Calculated properties

Q: What does r2SCAN+U give for Ni6OF11 [Amm2]?
A: The shear modulus is 42.8 GPa, the Young modulus is 115 GPa, the Poisson's ratio is 0.34, the density ρ is 4.81 g cm⁻³, the hydrostatic bulk modulus is 123 GPa and the A_U is 3.1.

Q: What does r²SCAN give for La2NiCuGe2 [P-6m2]?
A: The shear modulus is 40.3 GPa, the Young modulus is 105 GPa, the Poisson's ratio is 0.30, the density ρ is 6.96 g cm⁻³, the hydrostatic bulk modulus is 87.0 GPa and the A_U is 0.08.

Task: estimate the r²SCAN result for Nb3Mo2Rh [P4/mmm].
Answer: shear modulus 68.8 GPa, Young modulus 187 GPa, Poisson's ratio 0.36, density ρ 9.63 g cm⁻³, hydrostatic bulk modulus 226 GPa and A_U 1.2

Task: estimate the r²SCAN result for Zr5Al3 [I4/mcm].
Answer: shear modulus 57.6 GPa, Young modulus 147 GPa, Poisson's ratio 0.27, density ρ 5.38 g cm⁻³, hydrostatic bulk modulus 107 GPa and A_U 0.39
As measured, Zr5Al3 (phase not stated) has a density of 5.392 g/cm³ (X-ray density).

Task: estimate the r²SCAN result for TmRhB4 [Pbam].
Answer: shear modulus 160 GPa, Young modulus 388 GPa, Poisson's ratio 0.22, density ρ 8.77 g cm⁻³, hydrostatic bulk modulus 228 GPa and A_U 0.23

Task: estimate the r²SCAN result for Sm2O3 [P-3m1].
Answer: shear modulus 51 GPa and Young modulus 136 GPa
As measured, Sm2O3 (C2/m) has a shear modulus of 54.8 GPa (polycrystal, room-temperature moduli extrapolated linearly to zero porosity). As measured, Sm2O3 (phase not stated) has a Young's modulus of 183 GPa (293 K).

Q: What does r2SCAN+U give for Ba2FeO4 [I4/mmm]?
A: The shear modulus is 48.6 GPa, the Young modulus is 126 GPa, the Poisson's ratio is 0.29, the density ρ is 6.22 g cm⁻³, the hydrostatic bulk modulus is 102 GPa and the A_U is 0.44.

Task: estimate the r2SCAN+U result for Mn15O20Br6 [Fm-3m].
Answer: shear modulus 60.4 GPa, Young modulus 157 GPa, Poisson's ratio 0.30, density ρ 4.83 g cm⁻³, hydrostatic bulk modulus 129 GPa and A_U 0.01

Task: estimate the r2SCAN+U result for CrP2O7 [P21].
Answer: shear modulus 46 GPa and Young modulus 112 GPa

Task: estimate the r2SCAN+rVV10 result for Li6MoN4 [P42/nmc].
Answer: shear modulus 74 GPa and Young modulus 174 GPa

Q: What does r2SCAN+rVV10 give for ε-Bi2O3 [Pccn]?
A: The shear modulus is 29 GPa and the Young modulus is 69 GPa.
Experiment gives Bi2O3 (β (tetragonal)) a Young's modulus of 90 GPa (490 nm film on fused quartz, (021) oriented, nanoindentation).

Task: estimate the r2SCAN+rVV10 result for TiAsS4 [P2/m].
Answer: shear modulus 23.8 GPa, Young modulus 59.3 GPa, Poisson's ratio 0.25, density ρ 3.46 g cm⁻³, hydrostatic bulk modulus 27.7 GPa and A_U 6.3